Measurements on ZrFe2 (Fd-3m) find a volume of 14.83 Å³/atom (diffraction). Calculations on MgCu2-type ZrFe<sub>2</sub> with vdW-DF-cx yield a V/N of 14 Å³ per atom.
With r2SCAN with HSE06 band edges, we obtain for an As dopant on a Ga site (As<sub>Ga</sub>) in beta-gallium oxide (4i, frac. coords. 0.34 0 0.19, growth conditions minimizing the defect's E<sub>form</sub>) (remark: further charges may be stable) a ΔH<sub>f</sub> (E<sub>F</sub> = E<sub>VBM</sub> + E<sub>g</sub>/2) of 0.21 eV.